First-principles data

GGA-PBEsol run on InB2NSb2 in P3m1, trigonal finished: B_0 = 98 GPa
r2SCAN+U run on Fe2MoO4 in C2/m finished: energy gain of the lowest magnetic state found (collinear or noncollinear) over the trial's own order = 3.4 meV per magnetic atom, noncollinear stabilization energy with the crystal structure held fixed = 2.7 meV per magnetic atom, ∠(S_i, S_j) for the closest spins that are neither parallel nor antiparallel = 136 °, energy gain of noncollinear order over the lowest collinear state = 3.4 meV per magnetic atom, noncoplanar energy gain ΔE vs. the lowest collinear or coplanar spin arrangement = 0.0 meV per magnetic atom, stabilisation of the most favourable collinear or non-collinear magnetic structure with respect to FM = 209 meV per magnetic atom
G0W0 from HSE06 with spin-orbit coupling run on NaHgIn3Sb4 in P-43m, start: HSE06 finished: class margin from G₀W₀ quasiparticle energies = 0.45 eV, signed inversion gap at the G0W0 level (negative when bands are inverted) = -0.45 eV, persistent inversion energy in the single-shot GW approximation = -0.45 eV
HSE run on Bi2O2IBr in P4mm, tetragonal finished: calculated direct band gap = 2.81 eV, calculated E_g^SOC = 1.87 eV, calculated minimum direct band gap with spin-orbit coupling = 2.13 eV; vs experiment: Bi2O2IBr (alloy, P4/nmm): band gap = 1.81 eV (diffuse-reflectance absorption edge)